Simulation summary

- InNbO4 in P2/c: r²SCANh formation energy -2.5 eV per atom
- chromium nitride (CrN2) in P6_3/mmc, no. 194: DFT (r2SCAN) gap slope with pressure 6.1 meV/GPa, calculated gap slope with log volume -1.99 eV, calculated least direct gap slope with log volume -1.99 eV, hydrostatic bulk modulus 327 GPa; vs observed: bulk modulus 286 GPa (in situ high-pressure X-ray diffraction)